Cr-Ir compound CrIr4, (110)-oriented slab, ≈8-Å-thick layer, film plane {210} in the underlying cubic frame; PBEsol+DMFT; Sommerfeld constant: 22.360 mJ/(mol K²)
V12Ge3As (Fm-3); PBEsol+DMFT; Sommerfeld constant: 79.38 mJ/(mol K²)
Ag-Ni compound AgNi (Pm-3m); PBEsol+DMFT; Sommerfeld constant: 28.02 mJ/(mol K²)
scandium silver vanadium sulfide (Sc3Ag3VS8) (R-3m), fixed Sc3Ag3VSe8 cell; PBEsol+DMFT; Sommerfeld constant: 79.50 mJ/(mol K²)
manganese indium boride (Mn2InB2) (Cmmm); PBEsol+DMFT; Sommerfeld constant: 21.815 mJ/(mol K²)
Mn-Cu compound Mn3Cu (Pmmn), -2.25% [001] uniaxial strain, lateral dimensions fixed; PBEsol+DMFT; Sommerfeld constant: 19.924 mJ/(mol K²)
scandium cobalt carbide (ScCoC2) (P4/nmm); PBEsol+DMFT; Sommerfeld constant: 1.596 mJ/(mol K²)
TiCo (Pm-3m), -1.2% uniaxial strain along [111]; PBEsol+DMFT; Sommerfeld constant: 9.490 mJ/(mol K²)
NbMo2Se4Te2 (P-6m2), under uniaxial strain of -0.8% in the [11-20] direction; PBEsol+DMFT; Sommerfeld constant: 21.942 mJ/(mol K²)
Nb4GaS8 (F-43m); PBEsol+DMFT; Sommerfeld constant: 17.61 mJ/(mol K²)
W-Rh compound WRh5 (P-62m); PBEsol+DMFT; Sommerfeld constant: 17.322 mJ/(mol K²)
Pd-Sn compound Pd3Sn (Fm-3m), fixed Ni3Sn cell; PBEsol+DMFT; Sommerfeld constant: 2.976 mJ/(mol K²)
Ir-Co compound Ir3Co (I4/mmm), under uniaxial strain of +1% in the [001] direction; PBEsol+DMFT; Sommerfeld constant: 15.440 mJ/(mol K²)
NiSe2 (nickel diselenide) (P-3m1), under biaxial strain of -2.4% in the (0001) plane; PBEsol+DMFT; Sommerfeld constant: 3.894 mJ/(mol K²) [experimental value: unstrained NiSe2 (Pa-3): Sommerfeld coefficient 8.49 mJ/(mol K²) (by heat capacity)]
Ni-Sn compound Ni3Sn (I4/mmm); PBEsol+DMFT; Sommerfeld constant: 7.224 mJ/(mol K²) [experimental value: Ni3Sn (P63/mmc): Sommerfeld coefficient 9 mJ/(mol K²) (from the heat capacity, on a polycrystal)]
ZrTiGeSi3 (C2); PBEsol+DMFT; Sommerfeld constant: 5.436 mJ/(mol K²)
titanium nickel phosphide (TiNiP) (Pnma); PBEsol+DMFT; Sommerfeld constant: 5.505 mJ/(mol K²)
strontium rhodium cobalt arsenide (SrRhCoAs2) (I-4m2), (100) surface, 3.9 Å thick layer; PBEsol+DMFT; Sommerfeld constant: 33.055 mJ/(mol K²)
Mg5TiAl2 (C222); PBEsol+DMFT; Sommerfeld constant: 20.960 mJ/(mol K²)
Hf2FeCoNi2GaAl (Pmm2); PBEsol+DMFT; Sommerfeld constant: 22.648 mJ/(mol K²)
Cu3S2Cl2 (I213); PBEsol+DMFT; Sommerfeld constant: 11.466 mJ/(mol K²)
Nb-Co-In compound Nb3Co2In3 (P-62m); PBEsol+DMFT; Sommerfeld constant: 38.864 mJ/(mol K²)
Fe-Co compound FeCo5 (P4/mmm); PBEsol+DMFT; Sommerfeld constant: 76.14 mJ/(mol K²)
chromium boride (Cr2B3) (Cmcm), strained +3.6% in shear between [100] and [001]; PBEsol+DMFT; Sommerfeld constant: 11.045 mJ/(mol K²)